First-principles data

crystal	space group	system	experiment	functional	remark	result
MnSc2GeC	P4/mmm, No. 123	-	-	r²SCAN	-	plasma frequency 1.68 eV; v_F,rms 3.48 ×10⁵ m/s; product of resistivity and mean free path 66.1 ×10⁻¹⁶ Ω m²; ħω_p,min 1.55 eV; largest principal value of ω_p 1.90 eV; ρ_0λ along the best axis 52.2 ×10⁻¹⁶ Ω m²
NbNiTe5	Cmcm	holes	-	r2SCAN + spin-orbit coupling	The undoped crystal's own electrons and holes change the coefficient by 10 μV/K or more up to 10²¹ per cm³ at 300 K, up to 10²¹ at 600 K and up to 10²¹ at 900 K, and the second set's often at heavier doping and lower temperature too. Those values, of which some even have their sign reversed, hang on the overlap, and on giving electrons and holes the same relaxation time. r2SCAN can close a real gap. HSE06 gives these bands no gap	peak thermoelectric power factor per relaxation time at 900 K 9.5e-05 ×10¹⁰ W/(m K² s)
Zn2Rh5Y2Sb	P4/mbm, No. 127	-	-	r²SCAN	-	average volume per atom 17 Å^3/atom
AuHf2Sb3	P-4m2, No. 115	-	-	r²SCAN	-	Hf 5d contribution to N(E_F) in states per eV per Hf atom 0.77; Au 5d contribution to N(E_F) in states per eV per Au atom 0.11; Sb 5s contribution to N(E_F) in states per eV per Sb atom 0.012; Sb 5p contribution to N(E_F) in states per eV per Sb atom 0.26
HfZrO4	P-4m2	Zr vacancy, in the growth that favours it most	-	r2SCAN with HSE06 band edges	-	E_form at the VBM (q = +1) 4.05 eV; E_form at the VBM (q = -1) 7.52 eV; E_form at the VBM (q = -3) 11.67 eV; E_form at the VBM (q = -4) 12.94 eV
HgAl2O7B2	R32, No. 155	(0001) slab	-	r²SCAN	-	surface energy per unit area 0.7 J/m²
SnAlAu4	C2/m, No. 12	-	-	r²SCAN	-	Au 5d contribution to N(E_F) in states per eV per Au atom 0.069; Al 3p contribution to N(E_F) in states per eV per Al atom 0.27; Sn 5s contribution to N(E_F) in states per eV per Sn atom 0.089; Sn 5p contribution to N(E_F) in states per eV per Sn atom 0.38
CdTe	Pbca, No. 61	-	CdTe (F-43m): formation enthalpy = -24.3 kcal/mol, or -0.5269 eV/atom (298 K)	HSE06+D3	-	E_f -0.4 eV atom⁻¹
BeS	P4_2/mnm, No. 136	-	BeS (F-43m): bulk modulus = 105 GPa	r²SCAN	-	incompressibility 90 GPa
GaYS3	Ama2, No. 40	nickel dopant on a gallium site (NiGa), at the chemical potential limit most favorable to the defect	-	r2SCAN+rVV10 with HSE06 band edges	-	E_form (E_F at midgap) 1.26 eV
Ca2Hf7O16	R-3	O vacancy, site 6c at 0 0 0.43	-	DD-RSH-CAM	-	transition level (2+/0) above E_v 5.08 eV; transition level (2+/0) below E_c 2.02 eV
RuCaF5	C2/c, No. 15	-	-	HSE	-	theoretical band gap E_g 2.7 eV
ordered Ga0.75Al0.25Sb	P-43m, No. 215	neutral missing antimony atom (VSb), Sb-rich regime	-	r2SCAN+rVV10	-	ΔE_f 3.4 eV
Sm(NO3)3·6H2O	P-1, No. 2	-	-	r2SCAN+rVV10	-	elastic tensor component C11 29.9 GPa; elastic tensor component C12 19.5 GPa; elastic tensor component C13 15.2 GPa; elastic tensor component C22 33.2 GPa; elastic tensor component C23 22.2 GPa; elastic tensor component C33 39.0 GPa
Zn11RhSr	C2/m, No. 12	-	-	r²SCAN	-	interband contribution to ε_2 at 3 eV 13; interband contribution to ε_2 at 5 eV 5.3
IrRuMn6	P4/m, No. 83	-	-	r²SCAN	-	ruthenium electric field gradient (EFG) asymmetry parameter 0.00